DFT results

ZnCdSn2O6 (space group R3)
functional: PBEsol
volume: 11.9 Å³/atom

LaAsO4 (space group I41/a)
functional: vdW-DF-cx
volume: 13.3 Å³/atom

tetragonal TiNb4Mo5 (space group P4/mmm)
functional: GAM
volume: 16.7 Å³/atom

rhombohedral Nb2CrFe3 (space group R-3m)
functional: r2SCAN
volume: 13.6 Å³/atom

tetragonal ordered Si0.5Sn0.5 (space group I-4)
functional: r2SCAN
volume: 26.8 Å³/atom

zinc-blende AlN, pressurized to 3 GPa
functional: PBEsol
volume: 10.3 Å³/atom
lab value: AlN (P63mc) at ambient pressure: volume 10.43 Å³/atom (diffraction)

ScGaAlN3 (space group P3m1), +0.75% biaxial strain in the (0001) plane
functional: PBEsol
volume: 9.8 Å³/atom

rhombohedral CdSnAsSb (space group R3m)
functional: PBEsol+D3(BJ)
volume: 29.9 Å³/atom

orthorhombic Cs2LiTaSe4 (space group Fddd)
functional: r²SCAN+rVV10
volume: 34.2 Å³/atom

orthorhombic MnPt2Al8 (space group Immm)
functional: r2SCAN
volume: 15.2 Å³/atom

hexagonal LaNiPt3B (space group P6/mmm)
functional: r2SCAN
volume: 15.8 Å³/atom

CrTa4NbC6 (space group P2/m)
functional: r2SCAN
volume: 10.9 Å³/atom

orthorhombic LiLaSn2 (space group Cmcm)
functional: r2SCAN
volume: 25.3 Å³/atom

cubic Na3Sb
functional: HSE06
volume: 25.9 Å³/atom
lab value: Na3Sb (P63/mmc): volume 29.48 Å³/atom (diffraction)

monoclinic Ca2LaInS4 (space group P2/m), -2.4% biaxial strain parallel to (001)
functional: r2SCAN
volume: 25.0 Å³/atom

CdI2-type SnSe2, +2% [0001] uniaxial strain
functional: r²SCAN+D3(BJ)
volume: 26.7 Å³/atom
lab value: unstrained SnSe2 (P-3m1): volume 25.73 Å³/atom (diffraction)

rhombohedral PbCdSTe (space group R3m)
functional: BEEF-vdW
volume: 36.0 Å³/atom

orthorhombic In4SnTe7 (space group Pmn2_1)
functional: r²SCAN+rVV10
volume: 37.7 Å³/atom

orthorhombic RuSbP (space group Pmn2_1)
functional: r2SCAN
volume: 17.9 Å³/atom

orthorhombic CaPt3Al5 (space group Pnma)
functional: r2SCAN
volume: 17.2 Å³/atom

tetragonal Mg2TaCu (space group I4/mmm)
functional: PET-OMat-S (machine-learned potential)
volume: 17.4 Å³/atom

orthorhombic Ti3Rh5 (space group Cmmm)
functional: r2SCAN
volume: 14.4 Å³/atom
lab value: Ti3Rh5 (Pbam): volume 14.24 Å³/atom (diffraction)

AlB3N4 (space group P-4m2)
functional: PET-OMat-S (machine-learned potential)
volume: 7.0 Å³/atom

trigonal TiMo2Se6 (space group P3m1)
functional: GFN1-xTB (tight binding)
remark: doubtful: it relaxed to a cell whose proportions differ from the given one's by over 8%
volume: 19.8 Å³/atom

orthorhombic GdTeBr (space group Pmmn)
functional: r²SCAN+rVV10
volume: 35.5 Å³/atom

Zr3ScCd4 (space group I4mm)
functional: HISS+SOC
volume: 22.1 Å³/atom

Ca3PdPt2 (space group Cmmm)
functional: r2SCAN
volume: 21.0 Å³/atom

Ti2SSeTe2 (space group R3m)
functional: r²SCAN+D3(BJ)
volume: 23.9 Å³/atom

AlGa3S4Se2 (space group Cm)
functional: PBEsol
volume: 24.5 Å³/atom

K2NaH2F (space group Cm)
functional: PBEsol
volume: 18.2 Å³/atom

monoclinic Pt2AsTe3 (space group C2/m)
functional: r2SCAN
volume: 24.4 Å³/atom

SrPd2Ga3 (space group P6/mmm)
functional: r2SCAN
volume: 18.6 Å³/atom